Computed values

SiSeS (P21/c), temperature: 300 by HSE06+D3 -> lattice thermal conductivity along the c axis at 300 K (BTE, HSE06) 6.30 W/(m K)
rhombohedral BaSiO3 (No. 166), temperature: 300 by DFT-HSE06 -> lattice thermal conductivity along the c axis at 300 K (BTE, HSE06) 5.84 W/(m K)
AgInSi2AsP3 (P1), temperature: 300, grain: 50 by DFT-HSE06 -> lattice thermal conductivity along the c axis at 300 K (BTE, HSE06) 9.65 W/(m K), κ_L/κ_L,bulk for a grain size of 50 nm (HSE06, 300 K) 25 %
cubic Sn4GeSi3 (No. 215), temperature: 300 by DFT-HSE06 -> lattice thermal conductivity along the c axis at 300 K (BTE, HSE06) 69.32 W/(m K)
AlN, temperature: 300 by DFT-HSE06 -> lattice thermal conductivity along the c axis at 300 K (BTE, HSE06) 311.98 W/(m K); vs experiment: thermal conductivity = 316 W/(m K) (single crystal, 295 K)